tetragonal Na2MgH4 (space group I4/mmm, No. 139); HSE; calculated smallest direct gap 5.09 eV
B1 CdO, biaxially strained by -1.6% in the (001) plane; PET-OMAD-S (machine-learned potential) (remark: without LO-TO splitting); ω_max(Γ) 305 cm^-1 [expt.: unstrained CdO (rocksalt, Fm-3m): highest zone-centre phonon 262 cm⁻¹ (infrared measurements)]
cubic Al8SbAs7 (space group F-43m, No. 216), C(Sb) center, at the chemical potential limit most favorable to the defect; r²SCAN with HSE06 band edges; formation energy at the VBM for charge state 0 1.28 eV; formation energy at the VBM for charge state -1 1.36 eV
monoclinic Au5Zn2 (space group C2/c, No. 15); r²SCAN; unscreened intraband plasma energy 6.82 eV; minimum Drude plasma frequency over polarization directions 5.99 eV; plasmonic FOM (−Re ε/Im ε) at 633 nm 2.6; fraction of incident sunlight absorbed by an opaque specimen 20 %; light transmittance τ_v of a 10 nm layer 39 %; hyperbolic window width 0.00 eV
tetragonal Y2Ir4CuGa3 (space group P-4m2, No. 115); r²SCAN; elastic stiffness constant C11 189 GPa; elastic stiffness constant C12 122 GPa; elastic stiffness constant C13 155 GPa; elastic stiffness constant C33 206 GPa; elastic stiffness constant C44 31.5 GPa; elastic stiffness constant C66 55.9 GPa
orthorhombic BiSc2IrO8 (space group Cmmm, No. 65); r²SCAN; convex hull distance ΔE_hull 0.0 meV/atom; cohesive energy (E_coh) 5.48 eV per atom; mass per unit volume 7.01 g cm⁻³; formation energy with SOC -2.100 eV per atom
tetragonal Ag2MnAlS4 (space group I-4, No. 82); HSE; calculated bandgap energy 0.0 eV
monoclinic Mg3Nb2O8 (space group C2/m, No. 12), -1.5% strain applied along the [001] axis; GGA-PBEsol (remark: without LO-TO splitting); ω_max(Γ) 844 cm^-1
monoclinic TiCl3 (space group C2/m, No. 12); r²SCAN+U+rVV10 shifted to the HSE06 gap; static index of refraction (electronic only) 1.93; high-frequency dielectric constant 3.72; index of refraction at 589 nm 2.00; Δn(λ → ∞) 0.139; Δn at 589 nm 0.188; E_onset (direct absorption, α = 1/μm) 2.71 eV [expt.: TiCl3 (P63/mcm): refractive index 1.85 (at 700 nm, optical interference during film growth)]
monoclinic Li5MgHf18N24 (space group Cm, No. 8); r²SCAN; mass per unit volume 11.10 g cm⁻³; E_compound − E_competing phases 8 meV/atom; cohesive energy (E_coh) 6.80 eV per atom; electronic density of states at the Fermi level N(E_F) 0.18 per eV per atom
rock-salt TaN; HSE; a 4.381 Å [expt.: a = 4.336 Å (δ, fcc)]
orthorhombic Y2NiRhGa4 (space group Amm2, No. 38); r²SCAN; volume-normalized absorption cross section of a small nanosphere in water (400–700 nm) 18 μm²/μm³; volume-normalized absorption cross section of a small nanosphere in water (700–1350 nm) 5.8 μm²/μm³
P63/mmc MnAs(10-11) on R-3m Sb2Te2Se(0001); r²SCAN+rVV10; smallest cross-interface atomic separation 2.66 Å; interface dipole -1.20 eV
CaTiTeO6 (space group P312), Cr on Ti's site; r²SCAN with HSE06 band edges; ZPL energy for hole capture by the -1 charge state 2.73 eV; structural relaxation energy after a defect of charge -1 captures a hole 1.01 eV; avg. phonon energy (h⁺ capture at q = -1) 66 meV; Huang–Rhys factor S (lower bound, hole capture, q = -1) 15.3; classical barrier height E_b for nonradiative h⁺ capture at q = -1 0.72 eV; vertical emission energy for radiative hole capture by the -1 state 1.71 eV
CaMoS4 (space group I41/a); GGA-PBEsol; calculated E_g (direct) 0.459 eV
Cs2Cu2CrTe4 (space group C2/m); r²SCAN+rVV10; saturation magnetization 0.12 T; spin polarisation at the Fermi level 12 %